First-principles data

| crystal | symmetry | case | functional | remark | average volume per atom [A^3/atom] | experiment |
|---|---|---|---|---|---|---|
| intermetallic Ru$_2$CuAl | No. 123 | - | r2SCAN-L | - | 13.1 | - |
| lithium iridium oxide (LiIr$_3$O$_8$) | No. 14 | - | r²SCAN | - | 10.4 | - |
| B3CN3 | Cc | - | r²SCAN | - | 9.3 | - |
| zinc titanium oxide (ZnTi$_3$O$_7$) | No. 146 | - | r2SCANh | - | 11.1 | - |
| SnPtS4 | Pma2 | - | r²SCAN | - | 22.1 | - |
| HeTi$_6$Cr$_6$As$_6$ | No. 38 | NSP calculation | r²SCAN | - | 13.6 | - |
| beta-K2SO4-type thallous selenate | - | - | r2SCAN0 | it relaxed far from the starting structure | 19.1 | volume = 18.91 Å³/atom (diffraction) |
| gamma-copper monoiodide | - | - | HSE06 | - | 28.3 | volume = 27.74 Å³/atom (diffraction) |